DFT results

LaPd2Ga2 (space group P4/nmm)
functional: r2SCAN meta-GGA
highest phonon frequency: 216 cm-1
mean phonon frequency: 122 cm-1
Debye temperature of the mean phonon frequency: 234 K
widest phonon gap: 0 cm-1
zero point energy: 22.6 meV/atom
isochoric specific heat at 298 K: 0.245 J/(g K)
observed: LaPd2Ga2 (Cmme): Debye temperature = 174 K (calorimetric, T^3 term of the low-temperature heat capacity)

InB₄O₇ (space group Pmn2₁, No. 31)
functional: r2SCAN meta-GGA
highest phonon frequency: 1319 cm-1
mean phonon frequency: 636 cm-1
Debye temperature of the mean phonon frequency: 1219 K
widest phonon gap: 0 cm-1
zero point energy: 118.2 meV/atom
isochoric specific heat at 298 K: 0.571 J/(g K)

MgCd₄Te₅ (space group R3m, No. 160)
functional: r²SCAN+rVV10
highest phonon frequency: 277 cm-1
highest longitudinal phonon frequency at gamma: 277 cm-1
mean phonon frequency: 112 cm-1
Debye temperature of the mean phonon frequency: 216 K
widest phonon gap: 70 cm-1
zero point energy: 20.9 meV/atom

Ba₂NdSbO₆ (space group R3̄, No. 148)
functional: r2SCAN meta-GGA
highest phonon frequency: 741 cm-1
mean phonon frequency: 284 cm-1
Debye temperature of the mean phonon frequency: 544 K
widest phonon gap: 100 cm-1
zero point energy: 52.8 meV/atom
isochoric specific heat at 298 K: 0.324 J/(g K)